| compound | symmetry | system | theory | remark | result | observed |
|---|---|---|---|---|---|---|
| LiRhF4 | Cmmm | - | r2SCAN+D3(BJ) | - | wavenumber of the lowest-lying optical phonon at the Brillouin zone centre (negative if imaginary) 51.74 cm-1 | - |
| Hf3RuPd2 | P4/mmm | - | DFT-r2SCAN | - | magnetic moment per atom 0.00 μ_B/atom | - |
| orthorhombic Bi3Ni | Pnma | dilute Mn dopant | r2SCAN+rVV10 | it replaces Bi | ΔH_soln (at solute saturation) 0.92 eV; solute relaxation volume -4.4 Å³ per solute atom; impurity moment μ_imp 4.2 μB | - |
| BaAg2Te2 | P-1 | - | r2SCAN+rVV10 | - | calculated minimum vertical band gap in the presence of SOC 1.17 eV | - |
| orthorhombic ordered Ba0.5Ca0.5Mg3 | Amm2 | - | DFT-r2SCAN | - | Vzz(Ba) 0.46 ×10²¹ V/m²; Ba quadrupolar asymmetry parameter ηQ 0.53; absolute value of the nuclear quadrupole coupling constant of barium 2.60 MHz; Ba NQR frequency ν_NQR (highest line) 1.36 MHz; Vzz(Ca) -1.16 ×10²¹ V/m²; Ca quadrupolar asymmetry parameter ηQ 0.29 | - |
| orthorhombic NiY4Te3 | Cmmm | - | r2SCAN+rVV10 | - | DOS at the Fermi level 0.47 per eV per atom | - |
| (100)-oriented orthorhombic HfGd2O5 surface | Cmcm | HfGd2O5 termination above HfGd2O5 | DFT-r2SCAN | - | occupied surface-state energy relative to the VBM 0.21 eV; bulk CBM minus lowest unoccupied surface-state energy 0.29 eV; average surface stress (fxx + fyy)/2 (positive in tension) 1.3 N/m | - |
| tetragonal Ta2HfB2 | P4/mbm | - | DFT-r2SCAN | - | incompressibility 229 GPa | - |
| trigonal MgSr2BaSi2O8 | P-3m1 | Co_Mg center | r2SCAN with HSE06 band edges | further charges may be stable | emission linewidth at 300 K for hole capture by the -1 charge state 0.70 eV | - |
| monoclinic C7H11CuI2N2 | C2/m | - | r2SCAN+rVV10 | - | conduction-band density-of-states effective mass 3.3 m₀; effective DOS Nc (T = 300 K) 1.5e+20 cm^-3; energy separation to the next conduction band 0.43 eV; hole effective mass 41 m₀; valence-band density-of-states effective mass 14 m₀; VB effective density of states at 300 K 1.3e+21 cm^-3 | - |
| wolframite InTaO4 | P2/c | - | HSEsol | - | calculated smallest valence-to-conduction band gap at the same k-point 5.337 eV; hole eff. mass (directional harmonic avg.) 1.858 m₀ | - |
| tetragonal RhTi2Hf | P4/mmm | - | DFT-r2SCAN | - | width of the hyperbolic region 0.00 eV; ⟨ε2^inter⟩ (800–2500 nm) 46 | - |
| Sc4MoWN8 | F222 | - | DFT-HSE06 | - | mean interatomic distance between molybdenum and its 4 nearest neighbouring atoms 1.835 Å | - |
| hexagonal In4Ag6Ba | P-6 | - | DFT-r2SCAN | - | rigidity modulus 17.9 GPa; E 49.1 GPa; Poisson's ratio ν 0.37; mass density 8.27 g/cc; bulk modulus −V(∂P/∂V) 63.6 GPa; universal anisotropy 1.1 | - |
| cubic perovskite potassium zinc trifluoride | - | - | DFT-r2SCAN | with a line 82% as strong at 425 cm⁻¹ | wavenumber of the strongest IR band 190 cm-1 | - |
| cubic NbFeF6 | Fm-3m | biaxially strained by +0.5% in the (001) plane | DFT-r2SCAN | - | average volume per atom 16.1 Å^3/atom | unstrained NbFeF6 (R-3): volume 14.92 Å³/atom (diffraction) |
| monoclinic In2PtBa2 | C2/m | - | DFT-r2SCAN | - | unscreened plasma frequency 2.90 eV; vF,rms 3.90 ×10⁵ m/s; λ × ρ0 24.9 ×10⁻¹⁶ Ω m²; minimum unscreened plasma frequency 1.72 eV; largest intraband plasma frequency 3.90 eV; ρ0λ along the best axis 14.1 ×10⁻¹⁶ Ω m² | - |
| tetragonal LaSrS2F | P4/nmm | - | DFT-r2SCAN | - | rigidity modulus 12.4 GPa; E 34.8 GPa; Poisson's ratio ν 0.40; mass density 4.23 g/cc; bulk modulus −V(∂P/∂V) 58.4 GPa; universal anisotropy 27 | - |
| tetragonal Sn4RuLi | I4/mcm | - | DFT-r2SCAN | - | Tc using a Morel–Anderson pseudopotential μ* of 0.10 1.2 K; Tc using a Morel–Anderson pseudopotential μ* of 0.16 0.27 K | - |
| TiWO4 | Cmmm | (111) surface, ending in 2 O over TiW | r2SCAN+U | - | sphere-integrated magnetic moment of the topmost tungsten atoms 0.67 μB | - |
| Rb2LiAsO4 | Cmc21 | - | diffusion Monte Carlo on cohesion (with LDA's fixed nodes, against r2SCAN) | - | DMC correction to E_coh 0.06 eV/atom | - |
| orthorhombic NiPt2 | Immm | ferromagnetic (110) planes stacked antiferromagnetically | DFT-r2SCAN | doubtful | density of states N(E) averaged over approximately EF ± 0.4 eV 1.297 states/eV per atom | - |
| cubic Lu2O3(110) with a tetragonal LaOBr(001) overlayer | - | - | r2SCAN+rVV10 | - | work of separation 0.32 J/m2; minimum distance across the interface d_min 3.10 Å; interfacial dipole shift -0.10 eV | - |
| Tl3U2NpTe6 | C2/m | - | r2SCAN+rVV10 | - | energy above the hull (EAH) 0.0 meV atom⁻¹; E_coh per atom 4.15 eV/atom; mass density 8.13 g/cc; spin-orbit-corrected formation energy per atom -0.813 eV/atom | - |
| monoclinic AuAgRb4Sb2 | C2/m | - | r2SCAN+rVV10 | - | Vzz(Rb) -2.06 ×10²¹ V/m²; Rb quadrupolar asymmetry parameter ηQ 0.24; absolute value of the nuclear quadrupole coupling constant of rubidium 6.65 MHz; Rb NQR frequency ν_NQR (highest line) 3.36 MHz; Vzz(Ag) -20.4 ×10²¹ V/m²; Ag quadrupolar asymmetry parameter ηQ 0.06 | - |
| orthorhombic AuNb2N | Cmcm | - | DFT-r2SCAN | - | calculated band gap with SOC 0.00 eV | - |
| orthorhombic KCa4B3O9 | Ama2 | Be_B center, 4b site (0.25, 0.33, 0.82) | r2SCAN with HSE06 band edges | - | zero-phonon line for electron capture in charge state 0 5.54 eV; relaxation energy for electron capture in charge state 0 1.92 eV; average vibrational quantum for electron capture by a centre of charge 0 57 meV; S (Huang–Rhys, lower bound) for e⁻ capture at q = 0 33.6; classical activation energy for non-radiative electron capture by a centre of charge 0 1.70 eV; vertical emission energy for radiative electron capture by the 0 state 3.62 eV | - |
| K2Pb2O3 | I213 | - | DFT-r2SCAN | - | k²_max (thickness-shear mode) 0.0 %; largest effective e31 of a substrate-clamped film 0.02 C/m2; (e31,f²/ε)_max 0 GPa | - |
| SnSb2O6 | C2/c | - | DFT (LDA) | - | calculated band gap 0.00 eV | - |
| rhombohedral PtNa2I6 | R-3 | +3% strain applied along the [11-20] axis | PET-OMat-S+D3(BJ) (machine-learned potential) | - | wavenumber of the lowest-lying optical phonon at the Brillouin zone centre (negative if imaginary) 39.48 cm-1 | - |
| CaAl2Si2-type Mg2BaAs2 | - | - | r2SCAN+rVV10 | - | Ba root mean square displacement (1D RMSD) at 298 K 0.094 Å; Mg root mean square displacement (1D RMSD) at 298 K 0.098 Å; As root mean square displacement (1D RMSD) at 298 K 0.087 Å | - |
| 4H-barium manganese trioxide | - | - | r2SCAN+U | - | incompressibility 132 GPa | - |